DFT results

1. Ca4BiSeSI [#119]: r²SCAN+D4 calculated electronic band gap 1.44 eV
2. Mo3WO12 [#8], at a pressure of 6 GPa: HSE calculated electronic band gap 2.29 eV
3. Rb2YPaSe4 [P2/m]: HSE calculated electronic band gap 0.00 eV
4. AlB4N4P [#160], [11-20], [1-100] shear strain component = +2.4%: HISS (remark: doubtful) calculated electronic band gap 0.74 eV
5. CaRuIrGa2 [P4/nmm]: r²SCAN calculated electronic band gap 0.00 eV
6. BTe [#164]: revM11 calculated electronic band gap 6.27 eV
7. chalcopyrite lithium gallium ditelluride [#122], at the r2SCAN+rVV10 geometry: G0W0@r²SCAN calculated electronic band gap 2.96 eV [experiment: band gap = 2.41 eV]
8. SrPuBr6 [#148]: HSE calculated electronic band gap 2.10 eV
9. Ga2NAs [#160]: HSE calculated electronic band gap 0.00 eV
10. distorted inverse spinel lithium copper vanadate: r²SCAN0 calculated electronic band gap 4.48 eV [experiment: optical gap = 2.15 eV (single crystal, along b, ellipsometry on cooling)]
11. YbIn3, film with its surfaces parallel to the (111) planes, ≈8-Å-thick layer: DFT-LDA calculated electronic band gap 0.00 eV
12. lithium europium tetraphosphate [#15]: HSE calculated electronic band gap 3.69 eV
13. NaCePdSe3 [P21/m]: r²SCAN+rVV10 calculated electronic band gap 0.00 eV
14. LuGa2Al4P7 [Imm2], at 1 GPa: GGA-PBEsol calculated electronic band gap 0.90 eV
15. Te2O3F2 [#2]: r²SCAN+rVV10 calculated electronic band gap 3.81 eV
16. SrCaCdI6 [P312]: HSE06+D3 calculated electronic band gap 3.55 eV
17. CdPb4Se3Te2 [#8], keeping the CdHg4Se3Te2 lattice: AM05 calculated electronic band gap 0.31 eV
18. potassium niobium oxide [#38], [001], [100] shear strain component = +1.12%: evGW0@r²SCAN calculated electronic band gap 3.78 eV
19. OsBeSi [Pnma]: HSE calculated electronic band gap 1.20 eV
20. VGe2 [P6222]: HSE calculated electronic band gap 0.00 eV
21. InAl2GaAs2Bi2 [#8]: HSE calculated electronic band gap 0.19 eV
22. MoZn2Al [#123]: DFT-LDA calculated electronic band gap 0.00 eV
23. ZnMnCr2F8 [#12]: HSE calculated electronic band gap 3.25 eV
24. LaPtCu2 [#160], keeping the LaNiCu2 lattice: HSE calculated electronic band gap 0.00 eV
25. Li2Cd2TeO6 [#12]: HSE calculated electronic band gap 3.40 eV
26. RbAg2OsBr8 [#2]: HSE calculated electronic band gap 0.19 eV
27. Hf3Zn2Ga [#164]: BEEF-vdW calculated electronic band gap 0.00 eV
28. Pb3Nb2O8 [#166]: DFT-LDA calculated electronic band gap 2.90 eV [experiment: Pb3Nb2O8 (phase not stated): band gap = 2.72 eV]
29. Y4Sb2AsS [#10]: r²SCAN+rVV10 calculated electronic band gap 0.00 eV
30. RbAgTc2O8 [#12]: HSE calculated electronic band gap 3.25 eV
31. Ca16Sn15SbO48 [#2]: r²SCANh calculated electronic band gap 0.00 eV
32. Pb3S2Se [#123]: HSE calculated electronic band gap 0.75 eV